Computed values

crystal & symmetry & system & functional & remark & result & expt. \\
\hline
cubic AmO6Ra2Re & Fm-3m, no. 225 & - & r²SCAN & - & plasma frequency 1.36 eV; rms Fermi velocity 2.19 ×10⁵ m/s; resistivity times mean free path 62.5 ×10⁻¹⁶ Ω m² & - \\
cubic Rh2TiZn & Fm-3m, no. 225 & - & r²SCAN & - & unscreened plasma energy of free electrons 2.45 eV; lowest plasmon 12.91 eV; sunlight absorbed by an opaque piece 44 %; daylight through a 10 nm film 28 %; mean interband ε2 from 800 to 2500 nm 45 & - \\
a-ZnGaSiGeOx (Zn:Ga:Si:Ge = 50:27:17:6) & - & - & r2SCAN+rVV10 & a learned potential made the glass & density 4.71 g/cm³ & - \\
rhombohedral silver thioaluminate & R-3m, no. 166 & uniaxial strain ∥ [1-100]: -1.2% & r2SCAN50 & - & calculated smallest direct gap 5.743 eV & unstrained AgAlS2 (I-42d): band gap = 3.13 eV (single crystal, room-temperature gap) \\